First-principles data

- CoMo$_{2}$W (R$\bar{3}$m): PBEsol+DMFT Sommerfeld coefficient γ 22.912 mJ/(mol K²)
- Pt$_{5}$CoSc$_{6}$ (Cmmm): DFT-r2SCAN E above hull 3 meV atom⁻¹, atomisation energy per atom 5.94 eV/atom, N(E$_{F}$) 0.43 per eV per atom, γ$_{bare}$ 12.2 mJ/(mol K²), D$_{calc}$ 10.35 g/cm^3, formation energy with SOC -1.144 eV/atom
- PdIrRhNi (P4mm): DFT-r2SCAN E above hull 51 meV atom⁻¹, atomisation energy per atom 5.30 eV/atom, N(E$_{F}$) 1.01 per eV per atom, γ$_{bare}$ 9.56 mJ/(mol K²), D$_{calc}$ 14.25 g/cm^3, formation energy with SOC 0.022 eV/atom
- CeTcAsN (P4/nmm): DFT-r2SCAN E above hull 3 meV atom⁻¹, atomisation energy per atom 5.54 eV/atom, N(E$_{F}$) 0.34 per eV per atom, γ$_{bare}$ 3.16 mJ/(mol K²), D$_{calc}$ 7.76 g/cm^3
- ordered ScRh$_{2}$Ga$_{0.5}$Al$_{0.5}$ (P4/mmm): PBEsol+DMFT Sommerfeld coefficient γ 1.296 mJ/(mol K²)
- RhVTa$_{5}$Sb (Pmm2): PBEsol+DMFT Sommerfeld coefficient γ 31.160 mJ/(mol K²)
- Pt$_{6}$NiNb (Fmmm): DFT-r2SCAN E above hull 67 meV atom⁻¹, atomisation energy per atom 6.02 eV/atom, N(E$_{F}$) 0.72 per eV per atom, γ$_{bare}$ 13.68 mJ/(mol K²), D$_{calc}$ 18.3 g/cm^3, formation energy with SOC -0.355 eV/atom
- orthorhombic RuB$_{2}$, +1% isotropic strain within the (100) plane: PBEsol+DMFT Sommerfeld coefficient γ 1.440 mJ/(mol K²) [measured: RuB2 (Pmmn): Sommerfeld coefficient 1.65 mJ/(mol K²) (from 0.085 to 3 K, from the heat capacity, on a polycrystal)]
- Zr5PtSb3 (P63/mcm): DFT-r2SCAN E above hull 0.0 meV atom⁻¹, atomisation energy per atom 5.56 eV/atom, N(E$_{F}$) 0.55 per eV per atom, γ$_{bare}$ 11.61 mJ/(mol K²), D$_{calc}$ 8.80 g/cm^3, formation energy with SOC -0.910 eV/atom
- Sc8RuGa2 (C2/m): DFT-r2SCAN E above hull 36 meV atom⁻¹, atomisation energy per atom 4.42 eV/atom, N(E$_{F}$) 0.70 per eV per atom, γ$_{bare}$ 18.3 mJ/(mol K²), D$_{calc}$ 4.30 g/cm^3
- SnNi$_{2}$Tb$_{2}$ (P4/mbm), (100) surface plane, 3.6 Å thin film: PBEsol+DMFT Sommerfeld coefficient γ 7.540 mJ/(mol K²)
- Ti$_{2}$ZnO$_{4}$ (Cmcm), in the unit cell of ZnAl$_{2}$O$_{4}$: PBEsol+DMFT Sommerfeld coefficient γ 6.251 mJ/(mol K²)